Calculated properties

When Immm Rb2PtS2(011) on F-43m AlP(110) is calculated with r2SCAN+rVV10 with HSE06 band edges, the valence band step from AlP to Rb2PtS2 is 1.48 eV and the conduction band step from AlP to Rb2PtS2 is 1.62 eV.
When Ni2Pd6H (space group Fm-3m) is calculated with r2SCAN, the heat of formation is 0.01 eV atom⁻¹.
We ran r2SCAN on YPd6Sb (space group P4/mmm) and found that its volume is 16.7 A^3/atom.
When MnNi2Al (space group Fm-3m) is calculated with PBEsol, the min. optical phonon freq. at Γ (imag. as negative) is 176.1 cm^-1.
When Ca6RhAu5 (space group Immm) is calculated with r2SCAN, the minimum calcium–rhodium bond distance d_min is 3.03 Å and the minimum calcium–gold bond distance d_min is 3.05 Å.
When Hf5In (space group P4/mmm) is calculated with r2SCAN+SOC, the heat of formation is -0.02 eV atom⁻¹.
We ran HSE06 with spin–orbit coupling on Cd2Si2AsP3 (space group C2) and found that its Seebeck coefficient at zero doping and T = 900 K is -346 μV K⁻¹.
We ran vdW-DF2 on CsVO3 (space group Pbcm) and found that its volume is 20.5 A^3/atom. Experiment gives CsVO3 (Pbcm) a volume of 19.11 Å³/atom (diffraction).